First-principles data

crystal & space group & system & theory & remark & result \\
\hline
Cu1 In3 La4 & P4/mmm & - & r2SCAN & - & bulk modulus B$_0$ 50 GPa \\
Ag1 Hf4 S8 & R$\bar{3}$m & - & r2SCAN & - & ħω_p (intraband, unscreened) 2.26 eV; smallest principal Drude plasma energy ħω_p 0.77 eV; first (lowest) plasmon energy 1.01 eV; above-plasmon transparency window width 1.24 eV; solar-weighted absorptance of an optically thick sample 73 %; visible transmittance T$_{vis}$ at a film thickness of 10 nm 70 % \\
Cu3 In3 Ni2 Pd4 & P3m1 & - & r2SCAN & - & density of electronic states g(E) within roughly 0.4 eV on either side of the Fermi level 0.520 states/eV per atom \\
Cu1 Ir2 La2 Si3 & Amm2 & - & r2SCAN & - & spectral reflectance R(λ) at 450 nm 40 %; spectral reflectance R(λ) at 550 nm 46 %; spectral reflectance R(λ) at 633 nm 48 %; spectral reflectance R(λ) at 650 nm 47 % \\
C5 Nb2 Ta4 & C2/m & point defect $\mathrm{Si_{i}}$ & r2SCAN & - & single-atom silicon binding energy in the host -3.50 eV; effective volume of one added silicon atom 14.3 Å³; change in the cell's net magnetic moment due to a single silicon interstitial 0.00 Bohr magnetons \\
Mn1 Ni3 Si8 & Pm$\bar{3}$m & double counting: fixed, bands: r2scan, kelvin: 600 & r2SCAN+DMFT at 600 K with a fixed double counting, paramagnetic & - & paramagnetic DMFT band gap 0.0 eV; DMFT quasiparticle mass enhancement m*/m$_b$ 1.41; DMFT-calculated electronic heat capacity coefficient per f.u. 15.8 mJ/(mol K²); maximum persistent local moment μ$_{loc}$ (one Cartesian component, paramagnetic DMFT) 0.48 Bohr magnetons; max. local √⟨m_z²⟩ (DMFT) 1.77 Bohr magnetons \\
Cu1 O4 Sn1 Zn1 & Imma & - & r2SCAN+U & - & largest magnetic moment from the spin density integrated over an atomic sphere 0.71 Bohr magnetons; energy of the lowest competing magnetic order relative to the lowest altermagnetic order -9.6 meV per magnetic atom \\
cubic Sc2O3 & Ia-3 & interstitial W & HSE06 & further charges may be stable & (3+/2+) CTL above the VBM 2.97 eV; (3+/2+) CTL below the CBM 2.74 eV; (2+/+) CTL above the VBM 3.21 eV; (2+/+) CTL below the CBM 2.51 eV; (+/0) CTL above the VBM 4.36 eV; (+/0) CTL below the CBM 1.35 eV \\
AlBi2Se4 & R-3m & on the lattice of InBi2Se4 & HISS & - & theoretical electronic band gap 0.0 eV \\
ordered CdTe$_{0.5}$S$_{0.5}$ & I$\bar{4}$2d & hole carriers & HSE06+SOC & - & Seebeck coefficient at 300 K and a carrier concentration of 1e+18 cm⁻³ 433 μV/K; Seebeck coefficient at 300 K and a carrier concentration of 1e+19 cm⁻³ 249 μV/K; Seebeck coefficient at 300 K and a carrier concentration of 1e+20 cm⁻³ 123 μV/K; Seebeck coefficient at 300 K and a carrier concentration of 1e+21 cm⁻³ 46 μV/K \\
Ca3 O6 W1 & R$\bar{3}$ & point defect $\mathrm{V_{O}}$, Wyckoff position 18f (0.03, 0.19, 0.4), at the chemical potential limit most favorable to the defect & r2SCAN with HSE06 band edges & further charges may be stable & formation energy in the +2 charge state with the Fermi level at the valence band maximum -4.88 eV; formation energy in the +1 charge state with the Fermi level at the valence band maximum -1.52 eV; formation energy in the 0 charge state with the Fermi level at the valence band maximum 2.59 eV \\
Cs4 Ir1 O4 & C2/m & pH: 7 & a Pourbaix diagram (r2SCAN, with tabulated energies of ions and oxides) & - & energy above the Pourbaix hull at pH = 7 and E = 1.23 V 0.87 eV atom⁻¹; atomic fraction lost to dissolution or gas evolution at pH 7 and 1.23 V (excluding O and H) 80 %; volume ratio of oxygen-containing solid products to the parent phase at pH 7 and 1.23 V 0.1 \\
Ag1 O8 P2 Rb3 & P$\bar{1}$ & - & r2SCAN shifted to the HSE06 gap & - & theoretical absorption threshold measured from the band-gap energy 0.11 eV; optical absorption edge at 10 μm⁻¹ (direct transitions only) 2.30 eV; linear absorption coefficient (direct transitions, 589 nm) 0.00 per μm; photovoltaic efficiency limit of a 0.5 μm film from direct optical transitions 15.3 % \\
Ba2 Mg6 Zn1 & C2/m & - & r2SCAN & - & Drude plasma energy ħΩ_p 3.45 eV; root-mean-square Fermi velocity 4.58 ×10⁵ m/s; ρ$_{0λ}$ product 20.4 ×10⁻¹⁶ Ω m²; smallest principal plasma frequency 3.29 eV; ħω_p (max) 3.53 eV; ρ$_{0λ}$ along the best axis 19.2 ×10⁻¹⁶ Ω m² \\
Ir1 K2 O7 Sm2 & R$\bar{3}$c & - & r2SCAN & without LO-TO splitting & highest-frequency Γ mode without LO–TO splitting 708 1/cm \\
ZrPd6Ga & Amm2 & - & PET-OMat-S (machine-learned potential) & - & transverse wave speed c$_T$ in a polycrystalline solid 2.284 km/s; Debye temperature (elastic) 304.6 K \\